Computed values

CaMgNi4 in F-43m
functional: r2SCAN
volume: 14.0 Å³ per atom

Zr3Fe3NiGe2 in #189
functional: r2SCAN
volume: 16.0 Å³ per atom

Np2PON in #156
functional: r2SCAN
volume: 16.9 Å³ per atom

ScTiGa in P4/nmm
functional: r2SCAN
volume: 19.1 Å³ per atom

InPS2 in R-3m
functional: AM05
volume: 22.3 Å³ per atom

InGa2B2As5 in #160
functional: PBEsol
volume: 19.9 Å³ per atom

Cd4ZnSSe4 in #44
functional: r2SCAN
volume: 26.9 Å³ per atom

CsH in Pm-3m, +1% biaxial strain in the (111) plane
functional: r2SCAN
volume: 28.1 Å³ per atom
experiment: unstrained CsH (Fm-3m): volume = 32.40 Å³/atom (diffraction)

Co4PdPt in #8
functional: PBEsol
volume: 12.1 Å³ per atom

YFeGa in #12
functional: r2SCAN
volume: 19.4 Å³ per atom

CsRbHfF6 in #163
functional: r2SCAN
volume: 23.1 Å³ per atom

TlAcFe2O6 in #44
functional: r2SCAN+U
volume: 12.2 Å³ per atom